{"compound": "C6H10INO2", "space_group": "P-1, No. 2", "method": "r²SCAN+rVV10", "V_zz at the N nucleus [×10²¹ V/m²]": -8.71, "electric field gradient asymmetry η at the nitrogen nucleus": 0.28, "magnitude of C_Q(N) [MHz]": 4.31, "highest-frequency N NQR line [MHz]": 3.53, "V_zz at the I nucleus [×10²¹ V/m²]": 96.4, "electric field gradient asymmetry η at the iodine nucleus": 0.01}
{"compound": "Sr3Mg2Zn4", "space_group": "C2/m", "method": "r2SCAN meta-GGA", "bulk modulus B [GPa]": 30}
{"compound": "Er2Mn3Ru4B6", "space_group": "R-3m, No. 166", "method": "r2SCAN meta-GGA", "energy lowering from the most stable collinear to a non-collinear spin structure [meV per magnetic atom]": 0.0, "stabilisation energy of non-collinear magnetic order at fixed crystal structure [meV per magnetic atom]": 12.4, "energy lowering from the most stable planar or collinear to a non-coplanar spin structure [meV per magnetic atom]": 0.0, "stabilisation energy of the lowest-energy order found (collinear or non-collinear) with respect to the candidate's own magnetic order [meV per magnetic atom]": 8.5, "E_FM − E_min (minimum over collinear and non-collinear orders) [meV per magnetic atom]": 101}
{"compound": "Pd2AuSn", "space_group": "Fm-3m, No. 225", "method": "vdW-DF3-opt2", "average volume per atom [Å3/atom]": 17}
{"compound": "ScMg", "space_group": "P4/nmm", "method": "r2SCAN meta-GGA", "Sc magnetic moment [μ_B]": 0.34}
{"compound": "P4/nmm BaHfN2(001) on a Pnma SrZrO3(010) substrate", "method": "r²SCAN+rVV10", "W_sep [J m-2]": 2.78, "shortest interatomic distance across the interface [Å]": 2.24, "dipole potential step across the interface [eV]": -2.49}
{"compound": "SrMg2Sn2", "space_group": "I4/mmm, No. 139", "method": "r2SCAN meta-GGA", "frequency of the lowest Γ-point optical mode (negative values denote imaginary frequencies) [cm-1]": 39.29}
{"compound": "MnCu3", "space_group": "I4/mmm", "method": "r2SCAN meta-GGA", "net magnetization [μB/atom]": 0.0}
{"compound": "ScAuAg", "space_group": "I4mm", "method": "MACE-MPA-0 (machine-learned potential)", "Voigt–Reuss–Hill shear modulus [GPa]": 49.39, "E_Hill [GPa]": 129.1, "C11 [GPa]": 140.8, "C12 [GPa]": 98.60, "C13 [GPa]": 80.84, "C33 [GPa]": 207.9}
{"compound": "NbRh2Pt", "space_group": "P4/mmm, No. 123", "method": "r2SCAN meta-GGA", "⟨ε_2^inter⟩ (800–2500 nm)": 35}
{"compound": "BaCaZn2Ge2", "space_group": "P-3m1", "method": "r2SCAN meta-GGA", "V_zz at the Ge nucleus [×10²¹ V/m²]": -2.66, "electric field gradient asymmetry η at the germanium nucleus": 0.00, "magnitude of C_Q(Ge) [MHz]": 12.6, "highest-frequency Ge NQR line [MHz]": 2.10}
{"compound": "RuCu", "space_group": "Amm2", "method": "SevenNet-l3i5 (machine-learned potential)", "average volume per atom [Å3/atom]": 13}
{"compound": "HfSe2", "space_group": "P-3m1", "method": "HSE06+D3", "computed direct gap E_g^dir [eV]": 2.06, "volumetric mass density [g/cc]": 7.86, "E_hull (compound itself excluded from the hull) [meV atom⁻¹]": -169, "experiment": "smallest direct gap 2.02 eV (1T, reflectivity), density 7.46 g/cm³"}
{"compound": "W4MoC5", "space_group": "P-6m2, No. 187", "method": "HSE06 hybrid DFT", "density of states within about 0.2 eV of the Fermi energy [states/eV per atom]": 0.103}
{"compound": "Y4ZrIr5", "space_group": "P4/mmm, No. 123", "method": "r2SCAN meta-GGA", "Re ε_r at 633 nm wavelength": -6.1, "ε_2 at 633 nm": 12}
{"compound": "Ta6FeIn", "space_group": "Pm-3, No. 200", "method": "r2SCAN meta-GGA", "density of states at the Fermi level [per eV per atom]": 0.86}